formula & method & volume of the unit cell [Å³] \\
\hline
Ba14MnBi11 (I41/acd, 208 atoms per cell, diffraction) & experiment & 8451 \\
Er(OH)3 (P63/m, 14 atoms per cell) & experiment & 118.7 \\
Nd4Re2O11 (P42/n, Z = 4, diffraction) & experiment & 900 \\
Lu4Ru7Ge6 (U4Re7Si6 type, Im-3m, 34 atoms per cell) & experiment & 562.7 \\
YP (NaCl type, Fm-3m, 8 atoms per cell) & experiment & 181.4 \\
Ta3Cr3N (eta (filled Ti2Ni type), Fd-3m, Z = 16) & experiment & 1493 \\
Lu2V2O7 (Fd-3m, 88 atoms per cell, powder XRD) & experiment & 982.1 \\
CsInI4 (P21/c, Z = 4, diffraction) & experiment & 1138 \\
BaPH2CO5 (C2/c, Z = 8, 120 K, diffraction) & experiment & 986.1 \\
GdH2NO5 (P21, Z = 2, 296 K, diffraction) & experiment & 182 \\
Yb2S3 (θ, Mn2O3 type, Ia-3, 80 atoms per cell) & experiment & 1929 \\
U (γ, bcc, Im-3m, 2 atoms per cell) & experiment & 43.99 \\
VCl2 (CdI2 type, P-3m1, Z = 1, 298 K) & experiment & 65.55 \\
UO2 (Fm-3m, 12 atoms per cell) & experiment & 163.2 \\
La (β (fcc), Fm-3m, 4 atoms per cell, above 310 °C) & experiment & 149.1 \\
SrRh2Ge2 (ThCr2Si2 type, I4/mmm, 10 atoms per cell, X-ray powder diffraction) & experiment & 188.5 \\